DFT results

| Crystal | Space group | System | Method | Remark | Result | experimental value |
|---|---|---|---|---|---|---|
| Ca2Cd3LaPdPt2 | Amm2 | - | PET-OMat-S (machine-learned potential) | - | lowest Γ-point phonon frequency excluding acoustic modes (imaginary reported as negative) 60.05 cm^-1 | - |
| orthorhombic manganese phosphide | - | - | r2SCAN | - | bulk modulus K 107 GPa | bulk modulus 116 GPa (MnP-type orthorhombic, high-pressure diffraction) |
| Al5CoTaTi3 | P4mm | - | PET-OMat-S (machine-learned potential) | without LO-TO splitting | highest-frequency Γ mode without LO–TO splitting 355 cm^-1 | - |
| titanium monosilicide | Cmcm | - | r2SCAN | - | root-mean-square displacement of Ti along one axis at 0 K 0.040 Å; root-mean-square displacement of Si along one axis at 0 K 0.045 Å | - |
| rhombohedral Ni3Se2(10-11)/orthorhombic La4O4Se3(100) | - | - | r²SCAN+rVV10 with HSE06 band edges | this method failed a lab check: a barrier's change between two metals on one substrate | n-type barrier height 0.61 eV; p-type barrier height 1.62 eV | - |
| Co3Ga | Pmmn | - | r²SCAN with spin–orbit coupling | - | spin-only magnetisation 1.24 T | - |
| C14H14O4 | P-1 | - | r²SCAN+rVV10 | - | energy above the convex hull 222 meV per atom; E_coh per atom 4.99 eV/atom; ρ_calc 1.49 g/cm^3 | - |
| Co7Rh | Fm-3m | - | PET-OMat-S (machine-learned potential) | - | average volume per atom 11.4 Å3/atom | - |
| GeO4PbSr | P212121 | at 600 kelvin | r2SCAN | - | median mean free path Λ of thermal energy carriers 15 nm; median group velocity of heat-carrying phonons 2.0 km s⁻¹; median lifetime of heat-carrying phonons 7.3 ps | - |
| CdMnIn2Cl6 | R-3 | - | r²SCAN with spin–orbit coupling | - | anisotropy constant K 0.0026 MJ/m³; MCA energy 0.0042 meV per magnetic atom | - |
| TaHfSe4 | P2/m | - | HISS | - | theoretical energy gap 0.00 eV | - |
| Hf3Cu2Ga4 | Cm | - | r2SCAN | - | theoretical energy gap including spin-orbit interaction 0.00 eV | - |